First-principles data

At the r²SCAN+rVV10 level, cubic GaLi₃Br₄ (#221) shows a crystal density of 3.64 g/cm3, an E_compound − E_competing phases of 123 meV/atom and an E_coh per atom of 3.07 eV per atom.
At the DFT (PBEsol) level, calcite calcium carbonate shows a ΔHf of -2.36 eV per atom. Measurements on it find a formation enthalpy of -1207 kJ/mol (marble (calcite), 298 K).
According to DFT (PBEsol), MgAl2O4 spinel (Fd-3m) (-1% uniaxial strain along [001]) has a volume per atom of 9.5 Å^3/atom. In the lab, unstrained MgAl2O4 (Fd-3m) shows a volume of 9.87 Å³/atom (diffraction).
At the r2SCAN meta-GGA level, marcasite-type RuSb2 (Pnnm) shows a crystal density of 8.87 g/cm3, an E_compound − E_competing phases of -139 meV/atom and an E_coh per atom of 4.08 eV per atom. Measurements on RuSb2 (Pnnm) find a density of 9.063 g/cm³ (loellingite, 298 K).
At the DFT (PBE) level, rhombohedral LuY₂B₆ (#166) shows a ΔHf of -0.61 eV per atom.
At the r2SCAN meta-GGA level, hexagonal PtNaB (#187) shows a transparency bandwidth above the lowest plasmon energy of 0.00 eV, a bandwidth of hyperbolic dispersion of 0.46 eV, a C* value in CIELAB colour space of 39, a CIELAB L* of 62, an a* of 33 and a CIELAB b* of -21.
At the r²SCAN, of the electrons alone, at long wavelengths level, rhombohedral Sn₃CaRb₂O₈ (#166) shows a RI of 1.745 and a birefringence magnitude of 0.215.
At the r2SCAN meta-GGA level, rhombohedral strontium oxide (SrO) (#160) shows a crystal density of 4.29 g/cm3, an E_compound − E_competing phases of 136 meV/atom and an E_coh per atom of 5.16 eV per atom. As measured, SrO (cubic, Fm-3m) has a density of 4.99 g/cm³ (single crystal, 300 K). As measured, SrO (rock salt, Fm-3m) has a cohesive energy of 239.8 kcal/mol.
According to HSE06 hybrid DFT, rhombohedral lutetium bromide (LuBr₃) (#167) has a computed minimum direct energy gap of 5.22 eV.
According to PBEsol with the coupling to phonons, cubic Rh₂HfLi (#225) has a linear specific heat coefficient of 5.06 mJ/(mol K²).
At the r2SCAN meta-GGA level, rhombohedral SrSiH₆ (#166) (temperature: 600, doping: 21) shows a maximum n-type power factor along the best axis at 600 K (τ = 10 fs) of 9.0 μW/(cm K²), a hole conductivity effective mass at p = 10²¹ cm⁻³ and 600 K of 1.52 m_0, a Nv*K* (p = 10²¹ cm⁻³, T = 600 K) of 8.3 and a p-type PF_max (best axis, 600 K, τ = 10 fs) of 143.2 μW/(cm K²).
At the r2SCAN meta-GGA level, orthorhombic BaLiGe₂ (#62) shows a ΔHf of -0.60 eV per atom.